r²SCAN predicts that InNb3O9 (P21/m, No. 11) has an average volume per atom of 12 Å^3/atom.
r²SCAN predicts that Ru3CoNiAl5 (P4mm, No. 99) (P = 12 GPa) has an average volume per atom of 12 Å^3/atom.
r²SCAN gives the random-alloy phase of BaNb0.5Sn0.5O3 (Pm-3m, No. 221) an average volume per atom of 14 Å^3/atom.
GGA-PBEsol predicts that GaNbF6 (Fm-3m) has an average volume per atom of 22 Å^3/atom.
AM05 predicts that gadolinium oxide (Ia-3, No. 206) has an average volume per atom of 15 Å^3/atom. Experimentally, it has a volume of 15.70 Å³/atom (diffraction).
AM05 gives LaCO (C2/m, No. 12) an average volume per atom of 17 Å^3/atom.
r²SCAN predicts that SrNi4As2 (Cmmm, No. 65) has an average volume per atom of 16 Å^3/atom.
r²SCAN gives La2ZrPt3Si4 (P-4m2, No. 115) an average volume per atom of 19 Å^3/atom.
GGA-PBEsol predicts that C15 ScAl2 (Fd-3m) has an average volume per atom of 18 Å^3/atom.
GGA-PBEsol predicts that Ti6Mo2Cu3Ni (I4mm, No. 107) has an average volume per atom of 14 Å^3/atom.
r²SCAN+D3(BJ) predicts that TiVPtTe6 (Cm) has an average volume per atom of 27 Å^3/atom.
r²SCAN gives scandium(III) selenide (Fddd, No. 70) (biaxially strained by -2% in the (001) plane) an average volume per atom of 24 Å^3/atom.